As measured, CrPO4 (Cmcm) has an ordered moment of 2.55 μB (for Cr, give or take 0.1, at 5 K, by neutron diffraction, on a powder). We ran DFT-r2SCAN on beta-CrPO₄ and found that its largest atomic moment is 2.39 μB, its magnetisation is 0.00 T and its lead of parallel spins over the best other order is -12 meV per magnetic atom.
We ran r2SCAN+U on MgFe₅O₉ [P2₁/c] and found that its largest atomic moment is 3.89 μB, its magnetisation is 0.00 T and its lead of parallel spins over the best other order is -201 meV per magnetic atom.
When Fe3Ru4Ga [Im-3m] is calculated with DFT-r2SCAN, the largest atomic moment is 3.12 μB, the magnetisation is 0.00 T, the size of the spin polarisation at Fermi level is 0.00 % and the lead of parallel spins over the best other order is -57 meV per magnetic atom.
We ran r2SCAN+U on Sc3MoO6 [R-3] and found that its largest atomic moment is 1.74 μB, its magnetisation is 0.00 T and its lead of parallel spins over the best other order is -2 meV per magnetic atom.
When Ag₂OF [Pmma] is calculated with DFT-r2SCAN, the largest atomic moment is 0.26 μB, the magnetisation is 0.00 T, the size of the spin polarisation at Fermi level is 0.00 % and the lead of parallel spins over the best other order is -12 meV per magnetic atom.
When Fe13Pt3 [Amm2] is calculated with DFT-r2SCAN, the largest atomic moment is 3.03 μB, the magnetisation is 2.21 T, the size of the spin polarisation at Fermi level is 50 % and the lead of parallel spins over the best other order is 87 meV per magnetic atom.
When NiPd2 [P-3m1] is calculated with DFT-r2SCAN, the largest atomic moment is 1.16 μB, the magnetisation is 0.00 T, the size of the spin polarisation at Fermi level is 0.00 % and the lead of parallel spins over the best other order is -19 meV per magnetic atom.
We ran DFT-r2SCAN on B2 HfCo [Pm-3m] and found that its largest atomic moment is 1.44 μB, its magnetisation is 0.35 T, its size of the spin polarisation at Fermi level is 63 % and its lead of parallel spins over the best other order is 34 meV per magnetic atom.
When TiNb₂O₄ [P1̄] is calculated with r2SCAN+U, the largest atomic moment is 0.72 μB, the magnetisation is 0.00 T and the size of the spin polarisation at Fermi level is 0.00 %.
When V₈WGe [Amm2] is calculated with DFT-r2SCAN, the largest atomic moment is 0.95 μB, the magnetisation is 0.00 T and the size of the spin polarisation at Fermi level is 0.00 %.
We ran DFT-r2SCAN on Ni3Pt7B [P3m1] (remark: the magnetic order is undecided) and found that its largest atomic moment is 1.15 μB, its magnetisation is 0.09 T, its size of the spin polarisation at Fermi level is 4 % and its lead of parallel spins over the best other order is -18 meV per magnetic atom.
When VTe2 [C2/m] is calculated with r2SCAN+rVV10 (remark: the magnetic order is undecided), the largest atomic moment is 1.56 μB, the magnetisation is 0.20 T, the size of the spin polarisation at Fermi level is 57 % and the lead of parallel spins over the best other order is 3 meV per magnetic atom.
When VPdCuP₂ [C2/m] is calculated with r2SCAN+rVV10, the largest atomic moment is 1.33 μB, the magnetisation is 0.00 T, the size of the spin polarisation at Fermi level is 0.00 % and the lead of parallel spins over the best other order is -13 meV per magnetic atom.
We ran DFT-r2SCAN on Sr₆MgCu₂₂ [Fm3̄m] (remark: the magnetic order is undecided) and found that its largest atomic moment is 0.02 μB, its magnetisation is 0.02 T and its size of the spin polarisation at Fermi level is 5 %.
When MnAsSe₄ [C2/m] is calculated with r2SCAN+rVV10 (remark: the magnetic order is undecided), the largest atomic moment is 3.06 μB, the magnetisation is 0.21 T, the size of the spin polarisation at Fermi level is 28 % and the lead of parallel spins over the best other order is 5 meV per magnetic atom.
When MgMn₄O₈ [P1̄] is calculated with r2SCAN+U, the largest atomic moment is 3.30 μB, the magnetisation is 0.00 T and the lead of parallel spins over the best other order is -22 meV per magnetic atom.
We ran r2SCAN+rVV10 on Ag₂CuSbO₄ [Cmmm] and found that its largest atomic moment is 0.31 μB, its magnetisation is 0.00 T, its size of the spin polarisation at Fermi level is 0.00 % and its lead of parallel spins over the best other order is -4 meV per magnetic atom.
We ran DFT-r2SCAN on Ca₇Zr₄ReO₁₆ [P1] (remark: the magnetic order is undecided) and found that its largest atomic moment is 1.40 μB, its magnetisation is 0.09 T and its lead of parallel spins over the best other order is -3 meV per magnetic atom.
We ran DFT-r2SCAN on Co7Al [Fm-3m] and found that its largest atomic moment is 1.94 μB, its magnetisation is 1.53 T, its size of the spin polarisation at Fermi level is 68 % and its lead of parallel spins over the best other order is 135 meV per magnetic atom.
When AlW₂O₆ [P4₂/mnm] is calculated with DFT-r2SCAN, the largest atomic moment is 0.16 μB, the magnetisation is 0.00 T and the lead of parallel spins over the best other order is -17 meV per magnetic atom.
When Fe₄ZnSi₃ [Im3̄m] is calculated with DFT-PBEsol, the largest atomic moment is 0.20 μB, the magnetisation is 0.11 T, the size of the spin polarisation at Fermi level is 50 % and the lead of parallel spins over the best other order is 4 meV per magnetic atom.
We ran r2SCAN+rVV10 on RuOI₂ [Immm] and found that its largest atomic moment is 0.68 μB, its magnetisation is 0.00 T, its size of the spin polarisation at Fermi level is 0.00 % and its lead of parallel spins over the best other order is -52.9 meV per magnetic atom.
We ran r2SCANh on Cr₂SiO₄ [Fddd] and found that its largest atomic moment is 2.98 μB, its magnetisation is 0.00 T and its lead of parallel spins over the best other order is -167 meV per magnetic atom.
We ran DFT-r2SCAN on CrFe14Si [Cmmm] and found that its largest atomic moment is 2.81 μB, its magnetisation is 2.05 T and its size of the spin polarisation at Fermi level is 38 %.
When Cu₃HfO₅ [P2₁] is calculated with DFT-r2SCAN, the largest atomic moment is 0.58 μB and the lead of parallel spins over the best other order is -65 meV per magnetic atom.
We ran r2SCAN+rVV10 on CuCo₂Se₃ [R3m] and found that its largest atomic moment is 2.22 μB and its magnetisation is 0.00 T.
When Ti3V2Ge3 [P63/mcm] is calculated with DFT-r2SCAN, the largest atomic moment is 1.10 μB, the magnetisation is 0.00 T, the size of the spin polarisation at Fermi level is 0.00 % and the lead of parallel spins over the best other order is -51 meV per magnetic atom.
We ran r2SCAN+rVV10 on Ag₁₆In₁₅NbTe₂₄Se₈ [P1] (remark: the magnetic order is undecided) and found that its largest atomic moment is 1.14 μB, its magnetisation is 0.01 T and its lead of parallel spins over the best other order is 0.0 meV per magnetic atom.
We ran DFT-r2SCAN on Sr₃Ir₂O₈ [P6̄] and found that its largest atomic moment is 0.77 μB, its magnetisation is 0.00 T and its lead of parallel spins over the best other order is -36 meV per magnetic atom.
When CrO(OH) [Pmn21] is calculated with r2SCAN+U, the largest atomic moment is 2.41 μB, the magnetisation is 0.00 T and the lead of parallel spins over the best other order is -3 meV per magnetic atom.
When MgNiO2 [R-3m] is calculated with r2SCAN+U, the largest atomic moment is 1.69 μB, the magnetisation is 0.00 T and the lead of parallel spins over the best other order is -2.8 meV per magnetic atom.
We ran r2SCAN+U on CsV₂O₅ [P2₁/c] and found that its largest atomic moment is 0.67 μB, its magnetisation is 0.00 T and its lead of parallel spins over the best other order is -1 meV per magnetic atom.